Simulation summary

* RbYS2 (R-3m): HSE06@PBE calculated band gap 3.33 eV; vs expt.: RbYS2 (R-3m): optical gap 4.04 eV (at room temperature, from photoluminescence excitation spectra, on an Eu-doped single crystal)
* HfZrTiSe6 (R3), free-standing 2D crystal, 1-layer-thick film: PBE+D3(BJ) cleavage energy 0.47 J/m²
* GST124 (R3m), free-standing 2D crystal, 1-layer-thick film: LDA (remark: doubtful) surface ionization energy 5.33 eV
* CaFe3O5 (Cmcm): r2SCAN+U+rVV10 magnetic moment 0.00 μB per atom
* Cs2AgSbF6 (Fm-3m): HSE06 calculated least direct gap 4.55 eV
* cubic potassium antimonide: PBEsol bulk modulus 15 GPa
* Pt2Be (I4/mmm): PBEsol phonon-limited resistivity at 300 K 4.7 μΩ cm
* CuCrO2 (Pnma): r2SCAN+U volume 10.3 Å³ per atom; vs expt.: CuCrO2 (R-3m): volume 10.91 Å³/atom (diffraction)
* Nb-doped MoS2 (10^20.6 cm⁻³) grown at 900 °C with an anion share of 0.8: r2SCAN log10 of the holes per cm³ 20.60, acceptor level 0.0980 eV, supersaturation -0.105 eV
* GaBPSb (P3m1): PBEsol lowest optical phonon at the zone centre (negative if imaginary) 73.84 cm⁻¹
* Pb2HgCl6 (P-1): HSE06 calculated band gap 3.77 eV
* Na2CrMoS4 (P3m1), double counting: following, kelvin: 600: PBEsol+DMFT at 600 K magnetic ions' share of the states at the poorer edge of the gap by DMFT, taken as 0 if there is no gap or a wide band sets it 73 %
* Ag3B6O10I (R3m), gap: HSE06, wavelength: 532, thickness: 500: an independent-particle absorption spectrum (r2SCAN, shifted to HSE06's gap) Abbe number 30.3
* wurtzite BP (P63mc), +2% uniaxial strain along [0001]: r2SCAN calculated band gap 1.18 eV; vs expt.: unstrained BP (F-43m): band gap 2.0 eV (300 K)
* Heusler TiCu2In (Fm-3m): PBEsol lattice constant a 6.165 Å, density 8.213 g/cm³, mean distance to the nearest neighbour 2.670 Å; vs expt.: a = 6.222 Å (diffraction)
* Li2SrCu2P2 (P63/mmc): HSE06 magnetic moment 0.00 μB per atom
* BaCu4Sn2 (R-3m): r2SCAN density 7.22 g/cm³, energy above competing phases 103 meV/atom, cohesive energy 3.64 eV/atom, states at Fermi level 0.32 per eV per atom
* Nd4Cu3Sb4As4 (P-42m): r2SCAN formation energy -0.90 eV per atom
* Pb(IO3)2 (P-3): HSE06 calculated band gap 4.34 eV
* Li5CrI8 (Cmmm): r2SCAN+rVV10 (remark: the magnetic order is undecided) largest atomic moment 3.10 μB, magnetisation 0.09 T, lead of parallel spins over the best other order 0.0 meV per magnetic atom
* calcium imide (R3m): r2SCAN+rVV10 hole mass in the heaviest direction 0.92 mₑ, holes' distance to the next band at their edge 0.00 eV, electrons' least distance to the next band, among the states near their edge 4.34 eV, holes' least distance to the next band, among the states near their edge 0.00 eV, distance from the electrons' edge to the other spin's 0.00 eV, distance from the holes' edge to the other spin's 0.00 eV
* Al2PAs (R3m), +0.75% biaxial strain in the (11-20) plane: PBEsol (remark: without LO-TO splitting) highest zone-center phonon 409 cm⁻¹
* Re3Pt (P6_3/mmc): PBEsol phonon-limited resistivity at 300 K along the best direction 8.20 μΩ cm, ratio of the highest to the lowest resistivity by direction 1.46, resistivity at 300 K of a square wire 8 nm wide 17.5 μΩ cm
* Tl2Au2SnS4 (Ibam): r2SCAN+rVV10 magnetic moment 0.00 μB per atom
* B2 MgLa, +2% [001] uniaxial strain, lateral dimensions fixed: PET-OMat-S (machine-learned potential) energy relative to the unstrained cell 1.455 meV/atom, uniaxial stress, positive in tension 0.748 GPa
* TiHfCN (P3m1): PBEsol bulk modulus 258 GPa
* GaSbO4 (P-421m): r2SCAN electron effective mass 0.26 electron masses
* copper, pressure: 4.5 GPa: PBE density of states within about 0.2 eV of the Fermi level 0.301 states/eV per atom, mean Fermi velocity 10.94 10⁵ m/s
* CsLuCl4 (P2/c): HSE06 calculated band gap 6.56 eV
* BeSTe4 (I-4): PBEsol density of states within about 0.2 eV of the Fermi level 0.210 states/eV per atom
* ordered Ta1.5Nb0.5C (P3m1): RPBE volume 14.2 Å³ per atom
* PrRu2Al2B (P4/mmm): PBE volume 16.7 Å³ per atom